C₈H₁₃CuN₅O₇ (space group P-1, No. 2) was studied in r2SCAN+rVV10, where its E_hull equals 154 meV/atom, its atomisation energy per atom equals 4.66 eV atom⁻¹ and its crystallographic density Dx equals 1.96 g/cm3.
A missing B atom (VB) in Ba₃(BO₃)P (space group P6₃/mmc, No. 194) (at the allowed chemical potentials that minimize its formation energy) was studied in r2SCAN with HSE06 band edges (remark: further charges may be stable), where its E_f(q = +1, EF = E_VBM) equals 7.84 eV, its E_f(q = -1, EF = E_VBM) equals 7.63 eV, its E_f(q = -2, EF = E_VBM) equals 7.77 eV and its E_f(q = -3, EF = E_VBM) equals 8.79 eV.
Within r2SCAN, Ba₃CaRu₂O₉ (space group P-3m1, No. 164) is found to have a me* in the ab plane of 1.8 m0 and an electron effective mass me* along the c direction of 4.3 m0.
copper germanate (space group P2₁/c, No. 14) (calculated at 300 K) was studied in r2SCAN, where its frequency ω at which the normalized cumulative κL of 100 nm grains reaches 50% equals 100 cm-1 and its frequency ω at which the normalized cumulative κL of 100 nm grains reaches 90% equals 257 cm-1.
NiRh2Te4 (space group Fd-3m) was studied in r2SCAN, where its shear modulus equals 36.8 GPa, its Young's modulus equals 97.9 GPa, its Poisson coefficient equals 0.33, its crystallographic density Dx equals 8.06 g/cm3, its hydrostatic bulk modulus equals 96.2 GPa and its universal anisotropy equals 0.21.
Nd₄N₂Se₃ (space group C2/c, No. 15) was studied in r2SCAN, where its VB1–VB2 splitting equals 0.09 eV.
CsPbTeF (space group P-6m2) was studied in HSE06 with spin-orbit coupling, where its HSE06 spin-splitting energy ΔE at the CBM equals 1484 meV, its HSE06+SOC band gap equals 0.50 eV, its HSE06 spin splitting at the valence band maximum equals 490 meV, its offset of the smallest direct gap above the band gap from the HSE06 hybrid functional with spin-orbit interaction equals 0.00 eV and its valley splitting at the valence band maximum (HSE06) equals 490 meV.
rhombohedral Bi₂Te₃(0001) deposited on orthorhombic RuSb₂(010) was studied in r2SCAN+rVV10, where its separation work equals 0.30 J/m^2, its shortest nearest-neighbour distance across the interface equals 3.10 Å and its interfacial dipole shift equals -0.23 eV.
Within PET-OMAD-S (machine-learned potential), CaAgAl₄ (space group F-43m, No. 216) is found to have an enthalpy of formation of -0.03 eV atom⁻¹.
Within r2SCAN, Tm₂Te₄SO₁₄ (space group P-1, No. 2) is found to have an electron effective mass m* of 2.60 m0.
K5AgO2Te (space group P4/mmm) was studied in r2SCAN+rVV10, where its bulk modulus B0 equals 26 GPa.
Within HSE06 + spin-orbit coupling, holes in CuMg2InS4 (space group I-42m) is found to have a thermoelectric power at 600 K and a carrier density of 1e+18 cm⁻³ of 771 μV K⁻¹, a thermoelectric power at 600 K and a carrier density of 1e+19 cm⁻³ of 572 μV K⁻¹, a thermoelectric power at 600 K and a carrier density of 1e+20 cm⁻³ of 376 μV K⁻¹ and a thermoelectric power at 600 K and a carrier density of 1e+21 cm⁻³ of 188 μV K⁻¹.
Within r2SCAN+rVV10, CsHf₆Te₂ (space group I4/mmm, No. 139) is found to have an atomic volume of 25.5 Å³/atom.
Na2PuTe3 (space group C2/m) was studied in r2SCAN+rVV10, where its Bader partial charge averaged over Na sites equals 0.85 e, its Bader partial charge averaged over Pu sites equals 1.64 e and its Bader partial charge averaged over Te sites equals -1.11 e.
Within HSE06 + spin-orbit coupling, electrons in RbK2PdF5 (space group P4/mbm) (remark: The electrons are so heavy that they may hop rather than move in bands, which the calculation assumes) is found to have a peak thermoelectric power factor per relaxation time at 300 K of 4.2 ×10¹⁰ W/(m K² s), a peak thermoelectric power factor per relaxation time at 600 K of 2.5 ×10¹⁰ W/(m K² s) and a peak thermoelectric power factor per relaxation time at 900 K of 1.7 ×10¹⁰ W/(m K² s).
CdTeSe₂ (space group C2/m, No. 12) was studied in LDA, where its DOS within ~0.4 eV of EF equals 0.233 states/eV per atom.
Within r2SCAN, ordered Cd₀.₈Zn₀.₂S (space group R3m, No. 160) is found to have a number of electrons in occupied 4d states per Cd atom of 10, an occupied Cd 4d band center relative to the valence band maximum of -7.61 eV, a number of electrons in occupied 3d states per Zn atom of 10, an occupied Zn 3d band center relative to the valence band maximum of -6.07 eV, a number of electrons in occupied 3p states per S atom of 5.2 and an occupied S 3p band center relative to the valence band maximum of -2.11 eV.
Within r2SCAN+U, BiMnO(PO₄) (space group P2₁/c, No. 14) (calculated at 300 K) is found to have a lattice thermal conductivity along the a axis within a single 100 nm grain of 1.3 W/(m K), a b-axis lattice thermal conductivity of a single 100 nm grain of 1.3 W/(m K) and a lattice thermal conductivity κL of an individual 100 nm crystallite along the c axis of 1.5 W/(m K).
Nd5Bi3 (space group P63/mcm) was studied in r2SCAN+rVV10, where its net moment of the non-4f electrons equals 0.00 μB per formula unit.
Within HSE06, γ-silicon nitride (uniaxially strained by +4.5% along [111], zero transverse strain) is found to have a computed energy gap of 4.30 eV. When unstrained Si3N4 (cubic spinel, Fd-3m) is measured, the band gap is 4.8 eV (powder, soft X-ray absorption and emission spectroscopy).
Within r2SCAN, CoPd2 (space group Immm) is found to have an enthalpy of formation of 0.01 eV atom⁻¹.
Within optB88-vdW, rhombohedral graphite (C) (space group R-3m) (at 4.5 GPa) (remark: doubtful: the k-mesh, or the interpolation on it, may be too coarse; without LO-TO splitting) is found to have a highest phonon wavenumber at q = 0 (without LO–TO splitting) of 1559 cm-1. As measured, C (diamond, Fd-3m) at ambient pressure has a highest zone-centre phonon of 1331 cm⁻¹ (Raman).
N-type conduction in Ca₂Ti₃O₈ (space group C2/m, No. 12) was studied in HSE06 + spin-orbit coupling, where its thermoelectric power at 900 K and a carrier density of 1e+18 cm⁻³ equals -792 μV K⁻¹, its thermoelectric power at 900 K and a carrier density of 1e+19 cm⁻³ equals -594 μV K⁻¹, its thermoelectric power at 900 K and a carrier density of 1e+20 cm⁻³ equals -396 μV K⁻¹ and its thermoelectric power at 900 K and a carrier density of 1e+21 cm⁻³ equals -205 μV K⁻¹.
Within r2SCAN, SrMg₄Ga₄ (space group P4₂/nmc, No. 137) is found to have a volume-normalized absorption cross section of a small nanosphere in water (400–700 nm) of 11 μm²/μm³ and a volume-normalized absorption cross section of a small nanosphere in water (700–1350 nm) of 3.3 μm²/μm³.